{"compound": "La1 Lu1 Zn2", "space_group": "P4/mmm, no. 123", "method": "DFT-r2SCAN", "remark": "the magnetic order is undecided", "maximum local magnetic moment [μ_B]": 0.18, "volume magnetization μ0M [T]": 0.06, "magnitude of the spin polarisation P at the Fermi energy [%]": 8, "energy by which FM order is favored over the best competing order [meV per magnetic atom]": 3}
{"compound": "Li3OsO4", "space_group": "C2/c", "method": "DFT-r2SCAN", "maximum local magnetic moment [μ_B]": 1.22, "volume magnetization μ0M [T]": 0.00, "energy by which FM order is favored over the best competing order [meV per magnetic atom]": -36}
{"compound": "Ca1 Co3", "space_group": "R-3m, no. 166", "method": "DFT-r2SCAN", "maximum local magnetic moment [μ_B]": 1.97, "volume magnetization μ0M [T]": 0.92, "magnitude of the spin polarisation P at the Fermi energy [%]": 56, "energy by which FM order is favored over the best competing order [meV per magnetic atom]": 103}
{"compound": "Ge1 V1 Y1", "space_group": "I4/mmm, no. 139", "method": "DFT-r2SCAN", "maximum local magnetic moment [μ_B]": 0.18, "volume magnetization μ0M [T]": 0.00, "magnitude of the spin polarisation P at the Fermi energy [%]": 0.0, "energy by which FM order is favored over the best competing order [meV per magnetic atom]": -8}
{"compound": "Cr2 Cu1 Mn1 O6", "space_group": "P1, no. 1", "method": "DFT-r2SCAN", "maximum local magnetic moment [μ_B]": 2.64, "volume magnetization μ0M [T]": 0.97, "magnitude of the spin polarisation P at the Fermi energy [%]": 100, "energy by which FM order is favored over the best competing order [meV per magnetic atom]": 7}
{"compound": "Cr2VWO8", "space_group": "Imm2", "method": "r2SCAN+U", "maximum local magnetic moment [μ_B]": 2.40, "volume magnetization μ0M [T]": 0.66, "energy by which FM order is favored over the best competing order [meV per magnetic atom]": 10.2}
{"compound": "Mn7VO12", "space_group": "F-43m", "method": "DFT-r2SCAN", "maximum local magnetic moment [μ_B]": 4.23, "volume magnetization μ0M [T]": 1.61, "magnitude of the spin polarisation P at the Fermi energy [%]": 100, "energy by which FM order is favored over the best competing order [meV per magnetic atom]": 19}
{"compound": "Gd1 O2 Rb1", "space_group": "R-3m, no. 166", "method": "DFT-PBE", "maximum local magnetic moment [μ_B]": 6.80, "volume magnetization μ0M [T]": 0.00, "energy by which FM order is favored over the best competing order [meV per magnetic atom]": -7}
{"compound": "As4 Fe3 Sr2", "space_group": "Ibam, no. 72", "method": "DFT-r2SCAN", "maximum local magnetic moment [μ_B]": 2.90, "volume magnetization μ0M [T]": 0.14, "magnitude of the spin polarisation P at the Fermi energy [%]": 35, "energy by which FM order is favored over the best competing order [meV per magnetic atom]": -246}
{"compound": "γ-sodium ferrite", "method": "DFT-r2SCAN", "maximum local magnetic moment [μ_B]": 3.53, "volume magnetization μ0M [T]": 0.00, "energy by which FM order is favored over the best competing order [meV per magnetic atom]": -417, "expt.": "NaFeO2 (R-3m): saturation moment per atom 1.25 μB (in a saturating field, pulsed-field magnetization to 25 T); NaFeO2 (β, Pna21): ordered moment 4.2 μB (for Fe, 290 K)"}
{"compound": "Ge1 La2 Mn2 O7", "space_group": "P-42_1m, no. 113", "method": "DFT-r2SCAN", "maximum local magnetic moment [μ_B]": 3.53, "volume magnetization μ0M [T]": 0.00, "energy by which FM order is favored over the best competing order [meV per magnetic atom]": -175}
{"compound": "Al2 Cr2 S5", "space_group": "R-3m, no. 166", "method": "DFT-r2SCAN", "maximum local magnetic moment [μ_B]": 3.42, "volume magnetization μ0M [T]": 0.00, "magnitude of the spin polarisation P at the Fermi energy [%]": 0.0, "energy by which FM order is favored over the best competing order [meV per magnetic atom]": -46}
{"compound": "Co1 O2 Rb1", "space_group": "Cmcm, no. 63", "method": "r2SCAN+rVV10", "maximum local magnetic moment [μ_B]": 1.57, "volume magnetization μ0M [T]": 0.00, "energy by which FM order is favored over the best competing order [meV per magnetic atom]": -114.7}
{"compound": "Ga1 Li1 Mn4 Se6", "space_group": "P6_3, no. 173", "method": "DFT-HSE06", "maximum local magnetic moment [μ_B]": 4.39, "volume magnetization μ0M [T]": 0.00, "energy by which FM order is favored over the best competing order [meV per magnetic atom]": -60}
{"compound": "MnFeP2O7", "space_group": "P1", "method": "r2SCAN+U", "maximum local magnetic moment [μ_B]": 4.22, "volume magnetization μ0M [T]": 0.00, "energy by which FM order is favored over the best competing order [meV per magnetic atom]": -2}
{"compound": "Cr1 Li2 O6 Re1", "space_group": "R3, no. 146", "method": "r2SCAN+U", "maximum local magnetic moment [μ_B]": 2.29, "volume magnetization μ0M [T]": 0.00, "energy by which FM order is favored over the best competing order [meV per magnetic atom]": -26}
{"compound": "CoF4", "space_group": "Cccm", "method": "r2SCAN+U", "maximum local magnetic moment [μ_B]": 2.26, "volume magnetization μ0M [T]": 0.00, "energy by which FM order is favored over the best competing order [meV per magnetic atom]": -19.6}
{"compound": "Mn3Fe2OsPt4", "space_group": "P4/mmm", "method": "DFT-PBE", "maximum local magnetic moment [μ_B]": 3.65, "volume magnetization μ0M [T]": 0.00, "magnitude of the spin polarisation P at the Fermi energy [%]": 0.0, "energy by which FM order is favored over the best competing order [meV per magnetic atom]": -272}
{"compound": "Fe2GeO4", "space_group": "Fd-3m", "method": "r2SCAN+U", "maximum local magnetic moment [μ_B]": 3.49, "volume magnetization μ0M [T]": 0.00, "energy by which FM order is favored over the best competing order [meV per magnetic atom]": -8, "expt.": "ordered moment 3 μB (for Fe, give or take 0.1, in a non-coplanar order with six propagation vectors, by neutron diffraction, on a single crystal)"}
{"compound": "F6 Mo1 V1", "space_group": "P4/mmm, no. 123", "method": "r2SCAN+U+rVV10", "maximum local magnetic moment [μ_B]": 1.65, "volume magnetization μ0M [T]": 0.00, "energy by which FM order is favored over the best competing order [meV per magnetic atom]": -59.9}
{"compound": "H6 Ni1 V2", "space_group": "Immm, no. 71", "method": "DFT-r2SCAN", "maximum local magnetic moment [μ_B]": 1.29, "volume magnetization μ0M [T]": 0.00, "magnitude of the spin polarisation P at the Fermi energy [%]": 0.0, "energy by which FM order is favored over the best competing order [meV per magnetic atom]": -183}
{"compound": "Ir1 Na2 O6 Ru1", "space_group": "C2/m, no. 12", "method": "r2SCAN+rVV10", "maximum local magnetic moment [μ_B]": 1.27, "volume magnetization μ0M [T]": 0.00, "magnitude of the spin polarisation P at the Fermi energy [%]": 0.0, "energy by which FM order is favored over the best competing order [meV per magnetic atom]": -11}
{"compound": "Cl3 Fe1 Rb1", "space_group": "Amm2, no. 38", "method": "r2SCAN+rVV10", "maximum local magnetic moment [μ_B]": 3.52, "expt.": "Cl3 Fe1 Rb1 (P63/mmc): ordered moment 2 μB (for Fe, 1.6 K, neutron powder diffraction)"}
{"compound": "MnPO4", "space_group": "C2221", "method": "r2SCAN+rVV10", "maximum local magnetic moment [μ_B]": 3.16, "volume magnetization μ0M [T]": 0.00, "energy by which FM order is favored over the best competing order [meV per magnetic atom]": -2}